Simulation summary

- GaZnNaN2 (P3m1): r2SCAN theoretical lowest direct bandgap 0.37 eV
- Co4GdB4 (P42/n): a learned potential, quasi-harmonic to first order, on a structure that the potential relaxed and DFT didn't mean linear thermal expansivity at room temperature calculated with a machine-learned force field (MLFF) 7.0 ppm/°C, mean linear thermal expansion coefficient from 300 to 1000 K predicted by a machine-learning potential 8.5 ppm/°C, thermodynamic Grüneisen parameter at room temperature computed with a machine-learned interatomic potential 1.43, thermal pressure coefficient at room temperature from a machine-learning potential 4.39 MPa/K, a-axis CTE at room temperature (MLIP) 7.7 ppm/°C, αb (300 K, MLIP) 7.7 ppm/°C
- Cu2BiTlO4 (Imm2): r2SCAN theoretical energy gap 0.5 eV
- Ta3VO6 (R-3): PBE E_f -2.3 eV atom⁻¹
- SnHgLi2Te4 (I-4), temperature: 300, carriers: electrons, doping: 19: AMSET in r²SCAN with spin-orbit coupling Seebeck coefficient calculated with AMSET at room temperature and an electron concentration of 10¹⁹ cm⁻³ -285 uV/K
- HfSbTe (P4/nmm): r²SCAN+D4 net spin moment 0.0 μB per atom
- AuSr4N2Cl (P2/m): r2SCAN cell volume per atom 24 Å^3/atom
- Rh17La2 (R-3m): r2SCAN D_calc 11.06 g/cm3, E_hull (compound itself excluded from the hull) 71 meV/atom, cohesive energy 5.44 eV atom⁻¹, density of states at the Fermi energy 1.26 per eV per atom
- Rh2MnP (Fm-3m): r2SCAN theoretical energy gap 0.0 eV
- antifluorite Na2O: PBEsol lattice constant a 5.532 angstrom, D_calc 2.432 g/cm3, average nearest-neighbour interatomic distance 2.395 angstrom, mean bond length at the Na site for 4-fold coordination 2.395 angstrom; vs measured: a = 5.56 Å (fcc, 298 K), density 2.395 g/cm³
- AuKF4 (I4/mcm): r2SCAN cell volume per atom 17 Å^3/atom; vs measured: volume 17.01 Å³/atom (diffraction)
- CaMgMnBi2 (P-3m1): r2SCAN E_f -0.6 eV atom⁻¹